Calculated properties

VMo3Ga2C2 in P3m1
functional: DFT (r2SCAN)
elastic constant (C11): 314 GPa
elastic constant (C12): 92.3 GPa
elastic constant (C13): 164 GPa
elastic constant (C33): 314 GPa
elastic constant (C44): 144 GPa
elastic constant (C14): -0.3 GPa

platinum telluride (PtTe) in R3m, #160
functional: hybrid DFT (HSE06)
volume: 22.2 Å³ per atom
observed: PtTe (P63/mmc): volume 19.93 Å³/atom (diffraction)

SrBaPBr in R3m, #160
functional: hybrid DFT (HSE06)
volume: 34.9 Å³ per atom

GaInZnTe₂Se₂ in C2, #5
functional: r2SCAN and r2SCAN+rVV10
remark: signs depend on the cell's orientation
ions' part of the Pockels coefficient (r12): 0.54 pm/V
ions' part of the Pockels coefficient (r61): 0.03 pm/V
ions' part of the Pockels coefficient (r43): -1.21 pm/V
ions' part of the Pockels coefficient (r32): -0.10 pm/V
ions' part of the Pockels coefficient (r22): 0.31 pm/V
ions' part of the Pockels coefficient (r41): -0.27 pm/V

Zr₂CH in P3m1, #156
functional: DFT (r2SCAN)
volume: 13.2 Å³ per atom

Tl2MnU2Se6 in C2/m
functional: r2SCAN+rVV10
magnetisation: 0.32 T
spin polarisation at Fermi level: 100 %

ScMnSi in Pnma, double counting: fixed, kelvin: 600
functional: r2SCAN+DMFT at 600 K with a fixed double counting, paramagnetic
paramagnet's gap by DMFT: 0.0 eV
largest instantaneous local moment along one axis by DMFT: 2.78 μB

Tl₂TeS₃ in Pnma, #62
functional: hybrid DFT (HSE06)
theoretical band gap: 1.86 eV
observed: smallest direct gap 1.61 eV (UV/Vis/NIR absorption)

Fr₄AtBr₃ in Cmmm, #65
functional: r2SCAN shifted to the HSE06 gap + spin-orbit coupling
refractive index at long wavelengths: 1.71
electronic permittivity: 2.92
refractive index at 589 nm: 1.75
birefringence at long wavelengths: 0.003
birefringence at 589 nm: 0.003
Abbe number: 24

ZrTe5 in Cm
functional: r2SCAN shifted to the HSE06 gap + spin-orbit coupling
refractive index at 589 nm (along a): 4.00
refractive index at 589 nm (along b): 3.62
refractive index at 589 nm (perpendicular to the ab plane): 3.68

strontium platinum nitride (Sr₄PtN) in C2/c, #15
functional: DFT (r2SCAN)
bulk modulus: 34 GPa

Ba₃P₃N₇ in P2/c, #13
functional: DFT (r2SCAN)
rms displacement at 298 K (N, a): 0.078 Å
rms displacement at 298 K (N, b): 0.079 Å
rms displacement at 298 K (N, c): 0.080 Å

hafnium silver nitride (Hf₂AgN) in Cmcm, #63
functional: DFT (r2SCAN)
states at the Fermi level: 0.30 per eV per atom

SiAsS₃ in C2/m, #12
functional: GW (G0W0@r2SCAN)
theoretical least direct gap: 2.68 eV
quasiparticle weight at valence top: 0.76
quasiparticle weight at conduction bottom: 0.78
theoretical band gap with spin-orbit coupling: 2.60 eV
theoretical least direct gap with spin-orbit coupling: 2.65 eV

Ni₂Zr₂TiHfSi₆ in Cm, #8
functional: SevenNet-l3i5 (machine-learned potential)
volume: 15.7 Å³ per atom

K2InGaS4 in I-4
functional: DFT (PBEsol)
lowest optical phonon at the zone centre (negative if imaginary): 56.50 cm⁻¹
mean electronic relative permittivity: 4.678
long-wavelength refractive index (mean over directions): 2.163
birefringence (extraordinary less ordinary index): -0.081

nickel zinc phosphide (Ni₁₀ZnP₃) in P3̄m1, #164
functional: DFT (r2SCAN)
formation energy: -0.42 eV per atom

Cu4S3 in P21212
functional: DFT (r2SCAN)
density: 5.17 g/cm³
energy above competing phases: -1 meV/atom
cohesive energy: 3.77 eV/atom
states at Fermi level: 0.75 per eV per atom

magnesium zinc oxide (Mg₃ZnO₄) in P4̄3m, #215
functional: DFT (r2SCAN)
elastic constant (C11): 161 GPa
elastic constant (C12): 117 GPa
elastic constant (C44): 81.5 GPa

intermetallic Cs₅CuBi₂ (112̄0) in R3̄m, #166, 12.9 Å thick film
functional: hybrid DFT (HSE06)
surface electron affinity: 1.70 eV

SrAcCrO4 in I4mm
functional: r2SCAN+U
electrons per atom (filled shells, Cr 3d): 4.1
band centre from the valence band top (filled shells, Cr 3d): -2.31 eV
electrons per atom (filled shells, Ac 6d): 1.1
band centre from the valence band top (filled shells, Ac 6d): -3.24 eV
electrons per atom (filled shells, Ac 5f): 0.4
band centre from the valence band top (filled shells, Ac 5f): -2.76 eV

Ca5Ta4O15 in P-3c1
functional: DFT (r2SCAN)
mean on site force constant (Ca): 122 N/m
mean on site force constant (Ta): 544 N/m
mean on site force constant (O): 216 N/m

MnAu2Zn8 in Immm
functional: DFT (r2SCAN)
formation energy: -0.14 eV per atom

bismuth gallium tin oxide (BiGaSnO₅) in C2/c, #15
functional: DFT (r2SCAN)
remark: has imaginary modes
electronic permittivity: 4.79
refractive index: 2.19
birefringence: 0.112
reflectance below the gap: 0.139
electronic polarisability: 14.2 Å³ per formula unit
highest polar longitudinal frequency: 754 cm-1

copper yttrium chloride (CuYCl₄) in I4̄, #82
functional: DFT (PBEsol)
remark: doubtful: it relaxed to a cell whose proportions differ from the given one's by over 8%
lowest optical phonon at the zone centre (negative if imaginary): 50.32 cm⁻¹
mean electronic relative permittivity: 3.394
long-wavelength refractive index (mean over directions): 1.842

francium thallium molybdenum fluoride (Fr₂TlMo₃F₁₂) in R3̄m, #166
functional: r2SCAN+U
magnetisation: 0.10 T

intermetallic Yb₂Pd₂In in P4/mbm, #127
functional: DFT (r2SCAN)
remark: doubtful: the average over energy may be far from the value at the Fermi level itself, and can even change the other way
density of states within about 0.4 eV of the Fermi level: 4.769 states/eV per atom

Ti6FeP2 in P-62m
functional: DFT (r2SCAN)
mean Bader charge (Ti): 1.06 e
mean Bader charge (Fe): -2.33 e
mean Bader charge (P): -2.03 e

holmium indium oxide (HoInO₃) in P6₃cm, #185
functional: r2SCAN+rVV10
density: 7.92 g/cm³
energy above competing phases: 10 meV/atom

LaYCu2O2S2 in P4mm, holes
functional: HSE06 + spin-orbit coupling
highest power factor over relaxation time (300 K): 12 ×10¹⁰ W/(m K² s)
highest power factor over relaxation time (600 K): 26 ×10¹⁰ W/(m K² s)
highest power factor over relaxation time (900 K): 40 ×10¹⁰ W/(m K² s)

niobium titanium indium boride (NbTi₂InB) in P4/mmm, #123
functional: r2SCAN+SOC
density of states within about 0.2 eV of the Fermi level: 0.692 states/eV per atom

yttrium aluminum phosphide (Y₄Al₂P) in C2/m, #12
functional: DFT (r2SCAN)
formation energy: -0.76 eV per atom